Computed values

Ba4GaSi3 (Pmm2) by r²SCAN -> energy above hull (E_hull) 14 meV atom⁻¹, cohesive energy Ec 3.64 eV/atom, electronic density of states at the Fermi level N(EF) 0.36 per eV per atom, unrenormalized Sommerfeld coefficient γ0 6.72 mJ/(mol K²), theoretical density 4.47 g/cm³
Co4AlS8 (F-43m) by r²SCAN -> energy above hull (E_hull) 59 meV atom⁻¹, cohesive energy Ec 4.13 eV/atom, electronic density of states at the Fermi level N(EF) 0.71 per eV per atom, unrenormalized Sommerfeld coefficient γ0 21.7 mJ/(mol K²), theoretical density 3.98 g/cm³
Mn4Pd3Au8 (P4/mmm) by r²SCAN -> energy above hull (E_hull) 52 meV atom⁻¹, cohesive energy Ec 3.79 eV/atom, electronic density of states at the Fermi level N(EF) 0.31 per eV per atom, unrenormalized Sommerfeld coefficient γ0 11.1 mJ/(mol K²), theoretical density 13.83 g/cm³, formation energy per atom including spin-orbit coupling -0.298 eV/atom
TiVS4 (C2/m) by r²SCAN+rVV10 -> energy above hull (E_hull) 35 meV atom⁻¹, cohesive energy Ec 4.95 eV/atom, electronic density of states at the Fermi level N(EF) 0.30 per eV per atom, unrenormalized Sommerfeld coefficient γ0 4.20 mJ/(mol K²), theoretical density 3.41 g/cm³
Ag3Zn4Al2 (C2/m) by r²SCAN -> energy above hull (E_hull) 53 meV atom⁻¹, cohesive energy Ec 2.40 eV/atom, electronic density of states at the Fermi level N(EF) 0.28 per eV per atom, unrenormalized Sommerfeld coefficient γ0 5.85 mJ/(mol K²), theoretical density 7.59 g/cm³
Ti4C3Bi (R-3m) by r²SCAN -> energy above hull (E_hull) 67 meV atom⁻¹, cohesive energy Ec 6.26 eV/atom, electronic density of states at the Fermi level N(EF) 0.47 per eV per atom, unrenormalized Sommerfeld coefficient γ0 8.80 mJ/(mol K²), theoretical density 6.91 g/cm³, formation energy per atom including spin-orbit coupling -0.766 eV/atom
Cu2SnS3 (Imm2) by r²SCAN -> energy above hull (E_hull) 19 meV atom⁻¹, cohesive energy Ec 3.74 eV/atom, electronic density of states at the Fermi level N(EF) 0.014 per eV per atom, unrenormalized Sommerfeld coefficient γ0 0.18 mJ/(mol K²), theoretical density 4.74 g/cm³, formation energy per atom including spin-orbit coupling -0.419 eV/atom [measured: Cu2SnS3 (Cc): formation enthalpy -264 kJ/mol (from its formation enthalpy from sulphides); Cu2SnS3 (cubic, F-43m): density 4.69 g/cm³ (X-ray density)]
Cr3S4-type FeTi2S4 by r²SCAN -> energy above hull (E_hull) 2 meV atom⁻¹, cohesive energy Ec 5.02 eV/atom, electronic density of states at the Fermi level N(EF) 0.39 per eV per atom, unrenormalized Sommerfeld coefficient γ0 6.44 mJ/(mol K²), theoretical density 3.92 g/cm³ [measured: density 3.95 g/cm³ (heideite)]
SrRh4Sb12 (Im-3) by r²SCAN -> energy above hull (E_hull) 38 meV atom⁻¹, cohesive energy Ec 3.68 eV/atom, electronic density of states at the Fermi level N(EF) 0.49 per eV per atom, unrenormalized Sommerfeld coefficient γ0 19.7 mJ/(mol K²), theoretical density 7.84 g/cm³, formation energy per atom including spin-orbit coupling -0.496 eV/atom
Ba7Fe(BO3)6 (R-3) by r²SCAN+U -> energy above hull (E_hull) 5 meV atom⁻¹, electronic density of states at the Fermi level N(EF) 0.38 per eV per atom, unrenormalized Sommerfeld coefficient γ0 28.5 mJ/(mol K²), theoretical density 4.81 g/cm³
BaSrZn3 (Cmcm) by r²SCAN+rVV10 -> energy above hull (E_hull) 22 meV atom⁻¹, cohesive energy Ec 2.04 eV/atom, electronic density of states at the Fermi level N(EF) 0.80 per eV per atom, unrenormalized Sommerfeld coefficient γ0 9.45 mJ/(mol K²), theoretical density 4.79 g/cm³
MnCoAlB2 (Amm2) by r²SCAN -> energy above hull (E_hull) 88 meV atom⁻¹, cohesive energy Ec 5.12 eV/atom, electronic density of states at the Fermi level N(EF) 0.46 per eV per atom, unrenormalized Sommerfeld coefficient γ0 5.40 mJ/(mol K²), theoretical density 5.87 g/cm³